Computed values

PbY2SnTa2O12 (P2/c)
functional: r²SCAN
volume: 12.6 Å³/atom

MnFeB (Ima2)
functional: r²SCAN
volume: 9.4 Å³/atom

LaYIn2Bi2Sb2 (Pm)
functional: r2SCAN+rVV10
volume: 29.3 Å³/atom

cubic perovskite CsCaCl3
functional: RPBE
volume: 35.1 Å³/atom

Ti4Fe (I4/m)
functional: EAM (force field)
volume: 16.2 Å³/atom

BiZr2O2 (I4/mmm)
functional: r²SCAN
volume: 16.3 Å³/atom

Rb2SbCl3F2 (P-1)
functional: r2SCAN+rVV10
volume: 25.4 Å³/atom
lab value: volume = 26.12 Å³/atom (diffraction)

ZrIrCu (Cmcm)
functional: OFR2
volume: 16.1 Å³/atom

Zr3AlC2 MAX phase (P63/mmc)
functional: r²SCAN
volume: 16.0 Å³/atom

Pb3ZrTiRuO9 (Amm2)
functional: r²SCAN
volume: 13.2 Å³/atom

FeCo3Pd (P-1)
functional: EAM (force field)
volume: 12.1 Å³/atom

IrSn2 (Fm-3m)
functional: r²SCAN
volume: 21.5 Å³/atom
lab value: volume = 21.22 Å³/atom (diffraction)

CdB2O4 (Cccm), +0.8% strain applied along the [100] axis
functional: r²SCAN
volume: 9.4 Å³/atom

K8Na3LiP4 (Imm2)
functional: GGA-PBEsol
volume: 29.1 Å³/atom

gamma-CsPbI3 (Pnma)
functional: r²SCAN
volume: 46.6 Å³/atom
lab value: volume = 44.51 Å³/atom (295 K, diffraction)

AgZnInTe3 (C2221), non-spin-polarized
functional: r2SCAN+rVV10
volume: 31.6 Å³/atom

Sr2ZnTaO6 (R-3)
functional: r2SCAN+D3
volume: 12.4 Å³/atom

Mo2WRu4Co (C2/m)
functional: r²SCAN
volume: 14.0 Å³/atom

Zn3Ga2Al2 (P-1)
functional: r²SCAN
volume: 16.9 Å³/atom

Zn3Al2Te6 (R3)
functional: r²SCAN
volume: 30.4 Å³/atom

Hf2MnRh (P4/mmm)
functional: r²SCAN
volume: 16.2 Å³/atom

C6H10O6 (C2), P = 6 GPa
functional: r2SCAN+D3(BJ)
volume: 7.2 Å³/atom

VCr5Ga2 (P-4m2)
functional: r²SCAN
volume: 12.1 Å³/atom

Ni2FeSi (P4/mmm)
functional: r²SCAN
volume: 10.8 Å³/atom